{"compound": "Fe3Ni5", "space_group": "Cmmm", "method": "PBEsol+DMFT", "calculated band gap [eV]": 0.00}
{"compound": "ZrNb2W", "space_group": "P4/mmm", "method": "r²SCAN", "states at Fermi level with spin-orbit coupling [per eV per atom]": 1.30, "cohesive energy with spin-orbit coupling [eV/atom]": 6.40}
{"compound": "PNTe", "space_group": "Cmcm", "method": "r2SCAN+rVV10", "net magnetic moment [μB/atom]": 0.00}
{"compound": "ordered PbTe0.5Se0.5", "space_group": "R-3m", "method": "HSE", "calculated least direct gap [eV]": 0.94, "calculated band gap with spin-orbit coupling [eV]": 0.20, "calculated least direct gap with spin-orbit coupling [eV]": 0.22, "lab value": "PbTe0.5Se0.5 (alloy, Fm-3m): band gap 0.3 eV (300 K, optical gap)"}
{"compound": "SiH3Br", "space_group": "Cmc21", "system": "at a pressure of 2 GPa", "method": "DFT-LDA", "remark": "without LO-TO splitting", "highest zone-center phonon frequency [cm-1]": 2214}
{"compound": "NaIrS2", "space_group": "R-3m", "method": "MACE-MPA-0+D3(BJ) (machine-learned potential)", "formation energy [eV/atom]": -0.79}
{"compound": "Tl3Ce2BiS6", "space_group": "C2/m", "method": "r2SCAN+rVV10", "field gradient Vzz (Bi) [×10²¹ V/m²]": -5.47, "field gradient's asymmetry (Bi)": 0.23, "quadrupole coupling size (Bi) [MHz]": 55.8, "highest NQR line (Bi) [MHz]": 9.26}
{"compound": "stannite-type CuZn2InSe4", "method": "r²SCAN", "lattice thermal conductivity along a at 300 K by the Boltzmann equation in r2SCAN [W/(m K)]": 8.27, "lattice thermal conductivity along b at 300 K by the Boltzmann equation in r2SCAN [W/(m K)]": 8.27, "lattice thermal conductivity along c at 300 K by the Boltzmann equation in r2SCAN [W/(m K)]": 8.28, "free path beyond which half of the heat is carried at 300 K by the Boltzmann equation in r2SCAN [nm]": 122.4, "mean lattice thermal conductivity with one isotope of each element at 300 K by the Boltzmann equation in r2SCAN [W/(m K)]": 8.39, "share of the heat-carrying phonons' scattering that is by four-phonon collisions at 300 K by the Boltzmann equation in r2SCAN [%]": 14.0}
{"compound": "Sc3CoGe2", "space_group": "Pnma", "method": "r²SCAN", "nearest neighbours (Co–Ge) [Å]": 2.41, "nearest neighbours (Sc–Co) [Å]": 2.61}
{"compound": "Hf2Nb2Rh", "space_group": "I4/mmm", "method": "r²SCAN", "volume [Å³/atom]": 18.3}
{"compound": "BaSb2B4O12", "space_group": "C2/c", "method": "r²SCAN", "bulk modulus [GPa]": 86}
{"compound": "Y2ZrCo", "space_group": "Pnma", "method": "r²SCAN", "calculated band gap [eV]": 0.00}